When C₁₂H₁₂NaO₁₂Sm (C222₁) is calculated with r2SCAN+rVV10, the electrons per atom (filled shells, O 2p) is 4.8 and the band centre from the valence band top (filled shells, O 2p) is -3.40 eV.
When CsLuS2 (P63/mmc) is calculated with DFT-HSE06, the calculated least direct gap is 3.90 eV and the calculated band gap with spin-orbit coupling is 2.99 eV.
When In₂Ga₃Bi intermetallic (C2/m) is calculated with DFT-r2SCAN, the volume is 25.6 Å³ per atom.
When TaRh₄Pt₂ intermetallic (P1) is calculated with DFT-r2SCAN, the states at Fermi level with spin-orbit coupling is 0.88 per eV per atom and the cohesive energy with spin-orbit coupling is 5.95 eV/atom.
We ran r2SCAN with HSE06 band edges on nitrogen substituting for oxygen in bixbyite In₂O₃ (growth conditions most conducive to defect formation) and found that its formation energy with Fermi level at valence band top (charge +3) is -0.89 eV, its formation energy with Fermi level at valence band top (charge +2) is 0.22 eV, its formation energy with Fermi level at valence band top (charge 0) is 2.88 eV and its formation energy with Fermi level at valence band top (charge -1) is 4.89 eV.
When Hf3Ir2Zn (P4/mmm) is calculated with DFT-r2SCAN, the states at the Fermi level is 0.56 per eV per atom.
When Tl₂CdCl₄ (thallium cadmium chloride) (Pbam) is calculated with r2SCAN+rVV10, the elastic constant (C11) is 40.7 GPa, the elastic constant (C12) is 19.0 GPa, the elastic constant (C13) is 18.1 GPa, the elastic constant (C22) is 30.3 GPa, the elastic constant (C23) is 13.9 GPa and the elastic constant (C33) is 34.0 GPa.
When Ba3Au4 (Immm) is calculated with DFT-r2SCAN, the mean Bader basin volume (Ba) is 29.1 Å³ and the mean Bader basin volume (Au) is 34.0 Å³.
We ran DFT-r2SCAN on ZnCO₃ (P3₁21) and found that its density is 3.67 g/cm³, its energy above competing phases is 39 meV/atom and its cohesive energy is 5.06 eV/atom. When ZnCO3 (smithsonite, R-3c) is measured, the density is 4.4 g/cm³.
We ran DFT-r2SCAN on BaIrSn₅ intermetallic (P4/mmm) and found that its electrons per atom (filled shells, Ba 5p) is 5.9, its band centre from the Fermi level (filled shells, Ba 5p) is -13.77 eV, its electrons per atom (filled shells, Ir 5d) is 8.2, its band centre from the Fermi level (filled shells, Ir 5d) is -2.96 eV, its electrons per atom (filled shells, Sn 5s) is 1.6 and its band centre from the Fermi level (filled shells, Sn 5s) is -7.14 eV.
We ran DFT-r2SCAN on BaRh₄Ge₆ (barium rhodium germanide) (I-42m) and found that its calculated band gap is 0.00 eV.
We ran r2SCAN+rVV10 on BaAu₂SnS₄ (barium gold tin sulfide) (I222) (T = 300 K) and found that its frequency below which heat is carried (50%) is 27 cm-1 and its frequency below which heat is carried (90%) is 72 cm-1.
When a neutral Sr vacancy in SrYSi4N7 (P63mc) (Sr-rich) is calculated with DFT-r2SCAN, the formation energy is 6.97 eV.
When MgZrRu₄ intermetallic (F-43m) (with the lattice vectors of MgZrCo₄) is calculated with DFT-r2SCAN, the lowest optical phonon at the zone centre (negative if imaginary) is 90.42 cm⁻¹.
We ran DFT-r2SCAN on BaMg4Zn (Pmma) and found that its resistivity times mean free path along worst axis is 45.7 ×10⁻¹⁶ Ω m².
We ran r2SCAN+rVV10 on InGaBi₂ intermetallic (C2/m) and found that its shear modulus is 20.3 GPa, its Young's modulus is 52.8 GPa, its Poisson ratio is 0.30, its density is 8.99 g/cm³, its hydrostatic bulk modulus is 42.3 GPa and its universal anisotropy index is 0.61.
We ran DFT-r2SCAN on the (2 1 0) face of Sc₂Rh₅GaB₂ (scandium rhodium gallium boride) (P4/mbm) (outermost layer Rh₂B₂, subsurface Rh and, on the other side, outermost layer Sc, subsurface Sc and Rh₃Ga) and found that its mean surface energy is 2.34 J/m² and its mean tensile surface stress averaged over directions is 1.6 N/m.
We ran DSH+SOC on Tl2AsPF8 (C2) and found that its calculated band gap is 7.01 eV.
When electron carriers in 3R-Lu₂CCl₂ is calculated with HSE06 + SOC, the highest power factor over relaxation time (300 K) is 25 ×10¹⁰ W/(m K² s), the highest power factor over relaxation time (600 K) is 48 ×10¹⁰ W/(m K² s) and the highest power factor over relaxation time (900 K) is 70 ×10¹⁰ W/(m K² s).
We ran DFT-r2SCAN on La₁₁Rh₄In₉ intermetallic (Cmmm) and found that its resistivity times mean free path along worst axis is 51.9 ×10⁻¹⁶ Ω m².
We ran r2SCAN+D3(BJ) on Si₃GeS₈ (I-42m) and found that its volume is 21.1 Å³ per atom.
When cristobalite-type BPO₄ is calculated with DFT-r2SCAN, the band gap's slope at 300 K is -0.89 meV/K, the band gap's zero point shift is -1042 meV, the band gap's shift at 300 K is -1176 meV, the band gap's change from 0 to 300 K is -134 meV and the mean electronic permittivity is 2.50. Experiment gives BPO4 (I-4) an electronic permittivity of 2.7 (tetragonal I-4, single crystal, in the basal plane, 300 K, FTIR reflectivity).
When AgAl3As2Te2 (P-4m2) is calculated with DFT-HSE06, the calculated least direct gap is 1.63 eV.
When HfZr₂Ni₄Sb₄ (hafnium zirconium nickel antimonide) (I-42m) is calculated with DFT-r2SCAN, the vibrational free energy (50 K) is 31 meV/atom, the vibrational free energy (100 K) is 28 meV/atom, the vibrational free energy (200 K) is 10 meV/atom, the vibrational free energy (298 K) is -18 meV/atom, the vibrational free energy (600 K) is -148 meV/atom and the vibrational free energy (1000 K) is -381 meV/atom.
When Na₂Ge₃P₃ (C2/m) is calculated with r2SCAN shifted to the HSE06 gap, the refractive index at long wavelengths is 2.92, the electronic permittivity is 8.55, the refractive index at 589 nm is 3.36, the birefringence at long wavelengths is 0.233, the birefringence at 589 nm is 0.222 and the onset of direct absorption at 1 per μm is 2.31 eV.
We ran r2SCAN + SOC on Na3CuTi2S6 (C2/m) and found that its valence spin splitting is 0.00 meV, its valence spin splitting coefficient α is 0.00 eV Å, its conduction spin splitting is 0.00 meV and its conduction spin splitting coefficient α is 0.00 eV Å.
When Mn4IrTe5 (P63/mmc) (double counting: fixed, bands: r2scan, kelvin: 600) is calculated with r2SCAN+DMFT at 600 K with a fixed double counting, paramagnetic, the paramagnet's gap by DMFT is 0.0 eV, the paramagnet's largest lasting local moment along one axis by DMFT is 4.22 μB and the largest instantaneous local moment along one axis by DMFT is 4.28 μB.
We ran DFT (LDA) on Fe3Ge (Fm-3m) (+3% biaxial strain in the (110) plane, other dimensions held) and found that its magnetic moment is 1.40 μB per atom. Measurements on unstrained Fe3Ge (Fm-3m) find a saturation moment per atom of 1.323 μB (saturation magnetisation).
When La₃CrN₅ (lanthanum chromium nitride) (I4/mcm) is calculated with DFT-r2SCAN, the energy above hull is 0.0 meV/atom, the cohesive energy is 5.76 eV/atom and the density is 6.74 g/cm³.
When NaMgBN2 (I-4m2) is calculated with OFR2, the volume is 14.7 Å³ per atom.
When an antimony-on-nickel antisite defect in lapieite (CuNiSbS₃) (growth conditions most conducive to defect formation) is calculated with r2SCAN with HSE06 band edges (remark: further charges may be stable), the formation energy with Fermi level in mid gap is 1.09 eV.
We ran G0W0 from r2SCAN on AgC₆O₂N₂H₅S (P2₁/c) and found that its calculated band gap by G0W0 is 4.55 eV.